Computed values

* Cr2FeS4 (C2/m), under an applied pressure of 6 GPa: DFT (LDA) volume per atom 12.2 Å³/atom; vs expt.: Cr2FeS4 (Fd-3m) at ambient pressure: volume = 17.85 Å³/atom (diffraction)
* TaFeTe3 (P2_1/m): r²SCAN+rVV10 phonon free energy Fph(50 K) 24 meV per atom, phonon free energy Fph(100 K) 18 meV per atom, phonon free energy Fph(200 K) -6 meV per atom, phonon free energy Fph(298 K) -42 meV per atom, phonon free energy Fph(600 K) -196 meV per atom, phonon free energy Fph(1000 K) -459 meV per atom
* Na3Ba2NpSe6 (C2/m): DFT-HSE06 calculated direct gap Eg^dir 1.15 eV
* InPd6Sb2 (P-62m): DFT-r2SCAN 11 component of the elastic stiffness tensor in Voigt notation 215 GPa, 12 component of the elastic stiffness tensor in Voigt notation 127 GPa, 13 component of the elastic stiffness tensor in Voigt notation 119 GPa, 33 component of the elastic stiffness tensor in Voigt notation 138 GPa, 44 component of the elastic stiffness tensor in Voigt notation 48.7 GPa
* TiAl3-type Ga3Nb, +0.8% uniaxial strain parallel to [001]: PET-OMat-S (machine-learned potential) softest optical mode frequency at q = 0 (negative if unstable) 86.70 1/cm
* Ti5N4 (I4/m): RPA@r²SCAN (remark: doubtful: it includes the strain energy of another functional's geometry) E_f -1.64 eV per atom
* Zn12Au7Sc2 (P-3): DFT-r2SCAN EFG tensor eigenvalue Vzz for Sc -2.48 ×10²¹ V/m², η of the EFG at Sc 0.00, Sc quadrupolar coupling constant CQ (absolute value) 13.2 MHz, highest NQR transition frequency for Sc 2.83 MHz
* CGe5Si2 (Pmm2): DFT-HSE06 electronic DOS in a window of about ±0.2 eV centered on the Fermi energy 0.023 states/eV per atom
* CuMgRhO4 (Imma): DFT-r2SCAN total magnetic moment per atom 0.29 μB/atom
* Ga2Co3V3 (Pn-3m): DFT-r2SCAN Ga quadrupolar coupling constant CQ (absolute value) 14.2 MHz, highest NQR transition frequency for Ga 7.09 MHz
* (10-10)-oriented Ta2CdBa3O9 surface (P-3m1), top layer half a plane of BaCdO, then 2 O: DFT-r2SCAN surface relaxation Δz of the outer O atoms (relative to the slab center, outward positive) -0.39 Å, surface relaxation Δz of the outer Cd atoms (relative to the slab center, outward positive) -0.39 Å, surface relaxation Δz of the outer Ba atoms (relative to the slab center, outward positive) -0.12 Å
* C8H14INO2Si (P21): r²SCAN+rVV10 EFG tensor eigenvalue Vzz for I 5.15 ×10²¹ V/m², η of the EFG at I 0.70, I quadrupolar coupling constant CQ (absolute value) 85.7 MHz, highest NQR transition frequency for I 23.8 MHz
* Ni3Ta2 (P4/nmm), biaxial ε∥ = +0.5%, (001) plane: SevenNet-l3i5 (machine-learned potential) volume per atom 13.7 Å³/atom
* BiPaS4 (P2/m): r²SCAN+rVV10 EFG tensor eigenvalue Vzz for Bi 9.87 ×10²¹ V/m², η of the EFG at Bi 0.03, Bi quadrupolar coupling constant CQ (absolute value) 101 MHz, highest NQR transition frequency for Bi 16.8 MHz, EFG tensor eigenvalue Vzz for Pa 25.6 ×10²¹ V/m², η of the EFG at Pa 0.11
* Pb3Al2La2Ge (P3m1): SG4 electronic DOS in a window of about ±0.2 eV centered on the Fermi energy 0.544 states/eV per atom
* CuLuSi (P6_3/mmc): DFT-r2SCAN EFG tensor eigenvalue Vzz for Lu -3.37 ×10²¹ V/m², η of the EFG at Lu 0.00, Lu quadrupolar coupling constant CQ (absolute value) 284 MHz, highest NQR transition frequency for Lu 61.0 MHz, EFG tensor eigenvalue Vzz for Cu 6.46 ×10²¹ V/m², η of the EFG at Cu 0.00
* SnGaCl3 (R-3): r²SCAN+rVV10 formation energy relative to the convex hull 109 meV per atom, E_coh 3.10 eV per atom, theoretical density 3.50 g/cm³, DFT+SOC formation energy -1.006 eV per atom
* CdRb2Fr2Sb2 (R-3m): r²SCAN with spin–orbit coupling r²SCAN bandgap including SOC 0.80 eV
* Ba2AuCuP2 (P-6m2): DFT-PBEsol softest optical mode frequency at q = 0 (negative if unstable) 67.68 1/cm, ρph(300 K) in the ab plane 41.13 μΩ cm, 300 K lattice-scattering resistivity along c 112.9 μΩ cm, λ 0.220, mean free path of electrons at 300 K 10.70 nm
* TlNa2PSe4 (I-42m): DFT-PBEsol (remark: doubtful: the cell is unstable against strain in DFT) elastic tensor component C11 43.84 GPa, elastic tensor component C12 17.21 GPa, elastic tensor component C13 13.94 GPa, elastic tensor component C33 28.20 GPa, elastic tensor component C44 0.37 GPa
* L12 Rh3Nb: DFT-r2SCAN 11 component of the elastic stiffness tensor in Voigt notation 432 GPa, 12 component of the elastic stiffness tensor in Voigt notation 196 GPa, 44 component of the elastic stiffness tensor in Voigt notation 193 GPa
* Ni2Co7 (P-31m), indium dissolved at low concentration: DFT-r2SCAN dilute heat of solution of In 0.78 eV, dissolution energy of indium at saturation 1.14 eV, In impurity relaxation volume Ω_rel 8.8 Å^3
* CoBaN (Pnma): DFT-HSE06 calculated direct gap Eg^dir 0.90 eV
* S-phase Al2CuMg, neutral vacant Mg site, Mg-rich conditions: DFT-r2SCAN unrelaxed formation energy E_f 1.41 eV, change in total magnetization 0.0 μB
* defect chalcopyrite ZnGa2Te4 (I-4): r²SCAN+rVV10 formation energy relative to the convex hull 0.0 meV per atom, E_coh 2.98 eV per atom, theoretical density 5.64 g/cm³, DFT+SOC formation energy -0.439 eV per atom; vs expt.: density = 5.67 g/cm³ (defect chalcopyrite, structure assignment uncertain)
* Fe4Hf5Ge (P4/mmm): DFT-HSE06 electronic DOS in a window of about ±0.2 eV centered on the Fermi energy 0.307 states/eV per atom
* HgMg2O3 (P4_2/mmc): DFT-PBEsol (remark: doubtful) average high-frequency dielectric constant 4.797, directionally averaged long-wavelength refractive index 2.190
* TaTiScO6 (P4_2nm): DFT-r2SCAN E_f -3.40 eV per atom
* GaRhNiV (I-4m2): DFT-r2SCAN Ga quadrupolar coupling constant CQ (absolute value) 10.3 MHz, highest NQR transition frequency for Ga 5.13 MHz
* TaOI2Cl (C2/m): r²SCAN+rVV10 m*h,b 0.40 m0, hole band mass in a direction inclined at 14° to [100] 2.8 m0, effective mass of holes at 14° to the ab-plane normal 7.9 m0
* NpPO4Cl (C2/m): DFT-r2SCAN formation energy relative to the convex hull 0.0 meV per atom, E_coh 5.75 eV per atom, theoretical density 5.80 g/cm³, DFT+SOC formation energy -2.830 eV per atom
* CoZnSn (Cmcm): DFT-r2SCAN EFG tensor eigenvalue Vzz for Co -2.36 ×10²¹ V/m², η of the EFG at Co 0.71, Co quadrupolar coupling constant CQ (absolute value) 24.0 MHz, highest NQR transition frequency for Co 4.87 MHz, EFG tensor eigenvalue Vzz for Zn 8.85 ×10²¹ V/m², η of the EFG at Zn 0.33